First-principles data

When HfTi2SiO8 (Cmm2, #35) (at 6 GPa) is calculated with PBEsol (remark: without LO-TO splitting), the top optical phonon is 855 cm-1.
When AgMgF4 (P21/c, #14) is calculated with r²SCAN (remark: without LO-TO splitting), the top optical phonon is 523 cm-1.
When Nb6Cr (C2/m, #12) is calculated with HSE06 (remark: without LO-TO splitting), the top optical phonon is 257 cm-1.
We ran r2SCANh on CsAlO2 (Fd-3m, #227) (remark: without LO-TO splitting) and found that its top optical phonon is 912 cm-1.
We ran PBEsol on Ca3BAsO3 (P63/mmc) (remark: without LO-TO splitting) and found that its top optical phonon is 1286 cm-1.
We ran PBEsol on La2Rh (R-3m, #166) (remark: doubtful: it relaxed to a cell whose proportions differ from the given one's by over 8%; without LO-TO splitting) and found that its top optical phonon is 134 cm-1.
We ran rVV10 on CaSnBr4 (C2/m, #12) (remark: without LO-TO splitting) and found that its top optical phonon is 206 cm-1.
When Zn3PtSn8 (Pm-3m, #221) is calculated with r²SCAN (remark: without LO-TO splitting), the top optical phonon is 148 cm-1.
When Zr4GaC2P (P-6m2, #187) is calculated with PBEsol (remark: without LO-TO splitting), the top optical phonon is 538 cm-1.
When LiMoRuGa (F-43m, #216) is calculated with r²SCAN (remark: without LO-TO splitting), the top optical phonon is 452 cm-1.
We ran GFN1-xTB (tight binding) on TaW6 (R-3m, #166) (remark: without LO-TO splitting) and found that its top optical phonon is 225 cm-1.
We ran MACE-MPA-0 (machine-learned potential) on Ca3Mn2CoRu3As6 (F222, #22) (remark: without LO-TO splitting) and found that its top optical phonon is 251 cm-1.
When SnGe2O6 (Ima2) (on the lattice of SnSi2O6) is calculated with MACE-MPA-0 (machine-learned potential) (remark: without LO-TO splitting), the top optical phonon is 939 cm-1.
When MoWO6 (P4mm) (-1% biaxial strain in the (001) plane) is calculated with r²SCAN (remark: without LO-TO splitting), the top optical phonon is 1060 cm-1.
When Hf2NbC2N (I4mm) is calculated with PBEsol (remark: without LO-TO splitting), the top optical phonon is 626 cm-1.
We ran r²SCAN on HgCd4Se2Te3 (R3m, #160) (remark: without LO-TO splitting) and found that its top optical phonon is 181 cm-1.
We ran r²SCAN on Na2MnS2 (Ibam, #72) (remark: not the ground state; without LO-TO splitting) and found that its top optical phonon is 330 cm-1.
When YHf2N3 (P-3m1, #164) (uniaxial strain ε = -2% along [0001]) is calculated with SevenNet-0 (machine-learned potential) (remark: without LO-TO splitting), the top optical phonon is 434 cm-1.
We ran r2SCAN+rVV10 on C6H8MnN2O4S (Cmcm, #63) (remark: has imaginary modes; without LO-TO splitting) and found that its top optical phonon is 3511 cm-1.
We ran PBEsol, harmonic, on the crystal relaxed again in that on Ca(OH)2 (P-3m1) (remark: without LO-TO splitting) and found that its top optical phonon is 3660 cm-1. Experiment gives Ca(OH)2 (P-3m1) a highest zone-centre phonon of 3645 cm⁻¹ (brucite type, powder, infrared spectroscopy).
We ran r²SCAN on elpasolite Cs2NaFeCl6 (remark: without LO-TO splitting) and found that its top optical phonon is 287 cm-1. Measurements on it find a highest zone-centre phonon of 299.7 cm⁻¹ (single crystal, 110 K, polarised Raman scattering).
We ran PBEsol on CdPbO3 (R-3, #148) (remark: without LO-TO splitting) and found that its top optical phonon is 526 cm-1.
We ran HSE06+D3(BJ) on Ti3S4Te2 (P3m1, #156) (remark: without LO-TO splitting) and found that its top optical phonon is 410 cm-1.
When Na6SnCl8 (Fm-3m, #225) is calculated with r2SCAN+rVV10 (remark: without LO-TO splitting), the top optical phonon is 220 cm-1.